DFT results

bunsenite (nickel(II) oxide), lattice parameters and atomic positions from r2SCAN+U by B3LYP → calculated E$_g$ (direct) 4.82 eV; vs measured: NiO (R-3m): band gap 4.0 eV (powder, O K-edge x-ray emission and absorption)
TcCs$_2$I$_6$ (Fm$\bar{3}$m) by r²SCAN+rVV10 → calculated E$_g$ (direct) 1.10 eV, calculated E$_{gap}$ with SO coupling 0.97 eV
C$_3$H$_6$ClN$_3$O$_4$ (Cmc2$_1$) by hybrid DFT (HSE06) → calculated E$_g$ (direct) 3.85 eV, calculated E$_{gap}$ with SO coupling 3.73 eV
AgY$_3$Ca$_3$S$_8$ (R$\bar{3}$m) by hybrid DFT (HSE06) → calculated E$_g$ (direct) 1.29 eV, calculated E$_{gap}$ with SO coupling 1.09 eV
Ba3(AsO4)2 (R-3m) by hybrid DFT (HSE06) → calculated E$_g$ (direct) 6.49 eV, calculated E$_{gap}$ with SO coupling 6.27 eV
MnRbI$_2$Cl (P4/mmm) by r²SCAN+U+rVV10 → calculated E$_g$ (direct) 2.80 eV, calculated E$_{gap}$ with SO coupling 2.67 eV
AcBr3 (P63/m) by hybrid DFT (HSE06) → calculated E$_g$ (direct) 5.17 eV, calculated E$_{gap}$ with SO coupling 4.94 eV, calculated spin-orbit-corrected direct band-gap energy 4.94 eV
In$_2$PbF$_4$ (I4/mmm) by r²SCAN+rVV10 → calculated E$_g$ (direct) 2.22 eV, calculated E$_{gap}$ with SO coupling 0.87 eV
ScMgGdO$_4$ (Pnma) by hybrid DFT (HSE06) → calculated E$_g$ (direct) 4.66 eV, calculated E$_{gap}$ with SO coupling 4.65 eV
BaNaAs (P$\bar{6}$2m) by r²SCAN+rVV10 → calculated E$_g$ (direct) 1.16 eV
RbNbO3 (P4mm) by HSEsol → calculated E$_g$ (direct) 4.14 eV, calculated E$_{gap}$ with SO coupling 3.10 eV, calculated density 4.75 g/cm3
InAgSiSe$_4$ (I$\bar{4}$) by r²SCAN+rVV10 → calculated E$_g$ (direct) 1.74 eV
KNa3Ag2P2 (Pm) by hybrid DFT (HSE06) → calculated E$_g$ (direct) 1.61 eV, calculated E$_{gap}$ with SO coupling 1.31 eV
RhLaTeO$_6$ (P$\bar{3}$1c) by DFT (r2SCAN) → calculated E$_g$ (direct) 2.57 eV, calculated E$_{gap}$ with SO coupling 2.51 eV
Rb2MnGeS4 (Fddd) by hybrid DFT (HSE06) → calculated E$_g$ (direct) 3.17 eV
FeZnLiF$_6$ (P321) by hybrid DFT (HSE06) → calculated E$_g$ (direct) 5.13 eV
W$_4$Ba$_{11}$O$_{23}$ (P1) by hybrid DFT (HSE06) → calculated E$_g$ (direct) 4.59 eV, calculated E$_{gap}$ with SO coupling 4.55 eV, calculated spin-orbit-corrected direct band-gap energy 4.55 eV
HgCaF$_6$ (R$\bar{3}$) by hybrid DFT (HSE06) → calculated E$_g$ (direct) 3.23 eV, calculated E$_{gap}$ with SO coupling 2.39 eV
CuReO$_4$ (copper(I) perrhenate) (I4$_1$cd) by hybrid DFT (HSE06) → calculated E$_g$ (direct) 2.67 eV, calculated E$_{gap}$ with SO coupling 2.59 eV, calculated spin-orbit-corrected direct band-gap energy 2.59 eV
TiAlBiSrO$_6$ (R3) by hybrid DFT (HSE06) → calculated E$_g$ (direct) 3.93 eV, calculated E$_{gap}$ with SO coupling 3.45 eV
NaCdBF$_6$ (C2) by hybrid DFT (HSE06) → calculated E$_g$ (direct) 7.13 eV, calculated E$_{gap}$ with SO coupling 6.31 eV
o-silicon phosphide by hybrid DFT (HSE06) → calculated E$_g$ (direct) 2.42 eV; vs measured: band gap 1.71 eV
IrMgBa$_2$O$_6$ (Fm$\bar{3}$m) by hybrid DFT (HSE06) → calculated E$_g$ (direct) 1.76 eV
Zr$_7$Sr$_2$O$_{16}$ (R$\bar{3}$) by hybrid DFT (HSE06) → calculated E$_g$ (direct) 5.85 eV, calculated E$_{gap}$ with SO coupling 5.68 eV